DFT results

Compound, Space group, Case, expt., Method, Remark, Result
Be4H2O9Si2, Cmc21, -, -, r2SCAN, -, ε_s 5.2
AlFe6Sn, P4/mmm, -, -, r2SCAN, -, density ρ 7.69 g cm⁻³; energy relative to the most stable decomposition products 86 meV atom⁻¹; energy of cohesion 4.37 eV per atom; density of states at the Fermi level 0.50 per eV per atom
Cl6NaPoRb, P312, -, -, r²SCAN+rVV10, -, conduction-band density-of-states effective mass 2.6 m0; conduction-band effective DOS at 300 K 1.1e+20 cm⁻³; ΔE to next CB 0.19 eV; hole effective mass m_h* 25 m0; hole DOS mass m_dh 25 m0; hole effective density of states (Nv) at 300 K 3.1e+21 cm⁻³
AlAuPt, Cmmm, (1+1) SL, -, PET-OMat-S (machine-learned potential), -, bulk modulus 144 GPa
NiSi2(111)/1L α-In2Se3 (tetrahedral In down), -, -, -, r²SCAN+rVV10, -, work per unit area to rigidly separate the interface 0.287 J/m2; equilibrium interlayer distance d_eq 3.21 angstrom; work function Φ of the contact 4.74 eV; change in vacuum level upon adsorption of the 2D material 1.15 eV
Zr2RhIrGe2, Pmc21, -, -, r2SCAN, -, unscreened plasma energy of the conduction electrons 2.94 eV; unscreened plasma energy (minimum over polarisation directions) 2.55 eV; ħω of the lowest plasmon 19.79 eV; solar absorptance α_s (opaque) 49 %; T_vis of a 10 nm film 24 %; hyperbolic bandwidth 0.00 eV
BeF6InV, P1, -, -, r²SCAN+U+rVV10, -, electron effective mass m_e* at 6° to [011] 13 m0; electron effective mass m* along a direction tilted 19° from the reciprocal axis a* 35 m0
Bi3ScO6, R-3, "Bi on Sc's site, site 3a at 0 0 0, in the growth that favours it most", -, r²SCAN with HSE06 band edges, further charges may be stable, "formation energy (charge +2, Fermi level at VBM) -1.72 eV"
F5Ni3O, P1, -, -, r²SCAN+U, -, energy above the convex hull 68 meV atom⁻¹; density ρ 4.81 g cm⁻³
Ag3In2(PO4)3, C2/c, -, -, r²SCAN with spin–orbit coupling, -, energy separation of the spin-split valence bands 0.00 meV; spin-splitting coefficient α_VB 0.00 eV Å; CB spin splitting 0.00 meV; linear spin-splitting coefficient of the conduction band 0.00 eV Å
La2O4Sr, Pnma, -, -, r2SCAN, -, average volume per atom 16.7 Å³/atom
LiCuAl2Se2S2, C2, As on Se's site, -, "the study of a defect (r²SCAN, along one configuration coordinate)", -, RT width of the acceptor PL band 0.34 eV; Huang-Rhys factor of the defect 8.7
F8La2Ra, C2/m, -, -, r²SCAN shifted to the HSE06 gap, -, direct optical absorption onset E_onset at 1 μm⁻¹ 9.08 eV; calculated optical absorption onset relative to E_g 0.05 eV; direct optical absorption onset E_onset at 10 μm⁻¹ 9.29 eV; α_direct at λ = 589 nm 0.00 per μm; limiting efficiency of a 0.5-micrometre-thick solar cell based on the direct absorption spectrum 0.0 %
Ge3InLi, I-4, -, -, r²SCAN+rVV10, -, magnetic moment 0.00 μ_B/atom
MoTi3, Imma, -, -, optB88-vdW, -, N(E) within ~0.2 eV of E_F 1.387 states/eV per atom
Nb, Fddd, +1.5% (010) biaxial strain, unstrained Nb (Im-3m): volume = 18.56 Å³/atom (diffraction), PET-OMAD-S (machine-learned potential), -, average volume per atom 18.0 Å³/atom
CaNiO7P2(101) surface, P-1, "outermost layer 2 O, subsurface Ni", -, r²SCAN+U, -, position of filled surface states above the valence band edge 0.49 eV; energy separation of unfilled surface states below the conduction-band bottom 0.47 eV; directionally averaged tensile surface stress 1.4 N/m
CdCl4Sr, I41/a, -, -, r²SCAN+rVV10, -, principal EFG component V_zz at the Sr site -0.51 ×10²¹ V/m²; quadrupole asymmetry parameter for strontium 0.00; absolute value of the nuclear quadrupole coupling constant of strontium 3.73 MHz; highest pure quadrupole resonance frequency of strontium 0.622 MHz; principal EFG component V_zz at the Cd site 4.41 ×10²¹ V/m²; quadrupole asymmetry parameter for cadmium 0.00
Mg3ZnAl3Ge2, P-62m, -, -, revTPSS, -, E_form -0.14 eV per atom
Co24Pt5, I-43m, -, -, r2SCAN, -, density of states at the Fermi level with spin-orbit coupling 0.87 per eV per atom; cohesive energy per atom with spin-orbit coupling (SOC) 4.75 eV per atom
Ho(SeO3)Cl, Pnma, at 600 K, -, r2SCAN, -, "lattice thermal conductivity along the a axis 0.67 W/m-K; κ_L,b 1.8 W/m-K; κ_lat (c axis) 1.1 W/m-K"
ZnSnSi2O6, C2/c, -, -, r2SCAN, -, ratio of bulk to shear moduli (K/G) 1.81; longitudinal wave speed c_L 5.74 km s⁻¹; transverse sound velocity 3.24 km s⁻¹; v_m 3.60 km s⁻¹; Debye temperature 453 K; minimal lattice thermal conductivity (k_min) 1.2 W/m-K
As5S20Se75 glass, -, -, -, r²SCAN+rVV10, a learned potential made the glass, density ρ 3.825 g cm⁻³; tensile modulus 12.0 GPa; average coordination number 2.05; average nearest-neighbor bond length 2.311 angstrom; formation energy 0.0869 eV per atom
Li3SbSe3, R3c, -, -, r2SCAN, -, hole eff. mass (ab plane) 1.6 m0; effective hole mass along the crystallographic c axis 1.2 m0
hexagonal TeZn, P63mc, "P substitutional on Te (P_Te), 1/18 substitution", -, PBEsol, -, substitution energy 0.95 eV
ScCu5, F-43m, -, -, SevenNet-0 (machine-learned potential), -, E_form -0.18 eV per atom
Ag2SnZn2, P4/mbm, -, -, r2SCAN, -, C11 87.1 GPa; C12 78.3 GPa; C13 65.7 GPa; C33 143 GPa; C44 23.5 GPa; C66 19.4 GPa
AmO4Sr, Pbcm, -, -, HSE06, -, calculated smallest valence-to-conduction band separation at the same k-point 1.66 eV
NaCl-type CdS, -, -, CdS (hexagonal (greenockite)): band gap = 2.42 eV (direct), HSE06, -, calculated band-gap energy 1.23 eV
Sn in place of Al or Ga at the interface of AlN on GaN(0001), -, 2.85×10¹⁴ per cm², -, HSE06, -, "energy for Ga-site substitution in the GaN interior with respect to the main interfacial site -0.12 eV; solute energy measured from the principal interface site (substitutional for Ga, third GaN atomic plane) 0.00 eV; energy for Al-site substitution in the AlN interior with respect to the main interfacial site 0.28 eV"
C10H11NOS, P-1, -, -, r²SCAN with spin–orbit coupling, -, r2SCAN band gap with spin-orbit coupling 4.01 eV
Ba2CaOSb2Sr, Immm, -, -, r²SCAN+rVV10 shifted to the HSE06 gap, -, refractive index extrapolated to infinite wavelength 2.80; high-frequency dielectric constant ε_∞ 7.86; index of refraction n for 589 nm light 3.11; long-wavelength birefringence 0.204; Δn(589 nm) 0.135; direct optical absorption onset E_onset at 1 μm⁻¹ 0.96 eV